First-principles data

| Compound | Symmetry | System | measured | Method | Remark | Result |
|---|---|---|---|---|---|---|
| B3 ZnO | - | [110], [001] shear strain component = +2.25% | unstrained ZnO (zinc blende, F-43m): band gap 3.27 eV | DD-RSH-CAM | doubtful: differences from other cells or methods may come from unequal k-meshes, smearings or other settings | calculated band gap 3.18 eV |
| Mg5Ag4In intermetallic | P4/mmm | - | - | r²SCAN | - | nearest-neighbour Mg–Ag distance 2.86 Å; nearest-neighbour Mg–In distance 3.12 Å |
| CaAl12 intermetallic | I4/mmm | (001) slab | - | r²SCAN | - | workfunction 4.03 eV |
| Mn2P (manganese phosphide) | I4/mcm | - | - | GGA-PBEsol | without LO-TO splitting | maximum zone-center phonon frequency (no LO-TO splitting) 512 1/cm |
| Sb2SeS2 | Pnma | - | - | r²SCAN with independent particles and HSE06's gap, at long wavelengths | - | IPA birefringence Δn(0) in the static limit 2.698; static refractive index in the independent-particle approximation 4.89 |
| Zr4Sb3 (zirconium antimonide) | I-43d | - | - | r²SCAN | - | interband ε2 at 0.5 eV 61; interband ε2 at 0.75 eV 47; interband ε2 at 1 eV 31; interband ε2 at 1.25 eV 26; interband ε2 at 1.5 eV 20; interband ε2 at 2 eV 14 |
| Pu(OH)2Br | P21/m | - | - | r²SCAN+U | - | energy above the hull (EAH) 0.0 meV/atom; crystallographic density Dx 7.32 g/cm^3 |
| La6Mg2CoNi intermetallic | I4/m | - | - | r²SCAN | - | 11 component of the elastic stiffness tensor in Voigt notation 51.0 GPa; 12 component of the elastic stiffness tensor in Voigt notation 26.6 GPa; 13 component of the elastic stiffness tensor in Voigt notation 28.7 GPa; 33 component of the elastic stiffness tensor in Voigt notation 55.0 GPa; 44 component of the elastic stiffness tensor in Voigt notation 7.3 GPa; 66 component of the elastic stiffness tensor in Voigt notation 3.8 GPa |
| C36H34N2NiO6 | P-1 | - | - | r²SCAN+rVV10 | - | modulus of the nickel nuclear quadrupole coupling e²Qq/h 13.6 MHz; maximum nickel nuclear quadrupole resonance (NQR) frequency 7.55 MHz |
| cubic Cu3N(210) slab | - | Cu termination above Cu2N, from the bulk band edges | - | HSE | - | surface IP 5.28 eV |
| Cs2NaNbF6 (cesium sodium niobium fluoride) | Fm-3m | - | - | r²SCAN | - | total magnetic moment per atom 0.00 Bohr magnetons per atom |
| Lu2TiO5 (lutetium titanium oxide) | Pnma | - | - | r²SCAN | - | ε_inf 4.26; lattice contribution to the static dielectric constant 10.6; optical index n 2.06; linear birefringence 0.035; normal-incidence reflectance below the band gap 0.120; αe 12.7 Å³ per formula unit |
| RbMo6Se7 (rubidium molybdenum selenide) | R-3 | - | volume 23.13 Å³/atom (diffraction) | r²SCAN | - | mean atomic volume 24.0 Å3/atom |
| ordered Sc2Se2.5S0.5 | C2/m | CB electrons | - | r²SCAN+SOC | The undoped crystal's own electrons and holes change the coefficient by 10 μV/K or more up to 10²⁰ per cm³ at 300 K, up to 10²⁰ at 600 K and up to 10²⁰ at 900 K, and the second set's often at heavier doping and lower temperature too. Those values hang on the overlap, and on giving electrons and holes the same relaxation time. r2SCAN can close a real gap. HSE06 gives these bands a gap of 0.40 eV | thermoelectric power (TEP) at 900 K with doping of 1e+18 per cubic centimetre -27 μV K⁻¹; thermoelectric power (TEP) at 900 K with doping of 1e+19 per cubic centimetre -30 μV K⁻¹; thermoelectric power (TEP) at 900 K with doping of 1e+20 per cubic centimetre -57 μV K⁻¹; thermoelectric power (TEP) at 900 K with doping of 1e+21 per cubic centimetre -38 μV K⁻¹ |
| CdGa4As4S | R3m | - | - | r²SCAN | - | phonon free energy at 50 K 33 meV/atom; phonon free energy at 100 K 29 meV/atom; phonon free energy at 200 K 10 meV/atom; phonon free energy at 298 K -20 meV/atom; phonon free energy at 600 K -153 meV/atom; phonon free energy at 1000 K -389 meV/atom |
| BaMoO4 | Cmcm | on the lattice of SrMoO4 | - | G0W0+BSE | - | lowest direct exciton binding energy 1.669 eV; optical gap (lowest bright exciton) 4.700 eV; refractive index at 589 nm including excitonic effects 1.897 |
| CuHgPdO4 (copper mercury palladium oxide) | Imma | - | - | r²SCAN | - | valence-band separation Ev1 − Ev2 within the VBM spin channel 0.02 eV |
| HfTe | P4/nmm | +3.6% biaxial strain in the (001) plane | - | rVV10 | - | mean atomic volume 26.8 Å3/atom |
| CaSeO4·2H2O | C2/c | hole-type charge carriers | - | r²SCAN+SOC | The holes are so heavy that they may hop rather than move in bands, which the calculation assumes | (S²σ/τ)_max at T = 300 K 10 ×10¹⁰ W/(m K² s); (S²σ/τ)_max at T = 600 K 10 ×10¹⁰ W/(m K² s); (S²σ/τ)_max at T = 900 K 10 ×10¹⁰ W/(m K² s) |
| Co2MnGa intermetallic | P4/mmm | - | Co2MnGa (L21 full Heusler (Cu2MnAl type), Fm-3m): saturation moment per atom 1.012 μB (magnetometry) | r²SCAN+SOC | - | spin-only saturation magnetization μ₀M_s 1.12 T |
| Bi2CoRuO8 (bismuth cobalt ruthenium oxide) | Cmmm | at 600 kelvin | - | r²SCAN+U | - | phonon thermal conductivity in the a direction inside one 100 nm grain 4.3 W/(m·K); single-grain lattice thermal conductivity κl (b axis, 100 nm grain) 3.9 W/(m·K); c-axis κph within one 100 nm crystallite 4.4 W/(m·K) |
| 27H-SiC | P3m1 | - | SiC (3C, F-43m): electronic permittivity 6.52 (300 K); SiC (6H, P63mc): refractive index 2.6894 (at 498 nm); SiC (phase not stated): size of the birefringence 0.043 (visible) | r²SCAN shifted to the HSE06 gap | - | long-wavelength refractive index 2.50; ε_inf 6.25; 589 nm refractive index 2.57; birefringence Δn at long wavelengths 0.036; double refraction for 589 nm light 0.043; Abbe number Vd 31 |
| NiAs-type ScTe | P63/mmc | (11-20) surface, 6.1 Å film | - | r²SCAN+SOC | doubtful: it includes the strain energy of another functional's geometry | surface energy σ 0.78 J/m^2 |
| CBrAs | R3m | - | - | HSE06+D3 | - | mean atomic volume 33.8 Å3/atom |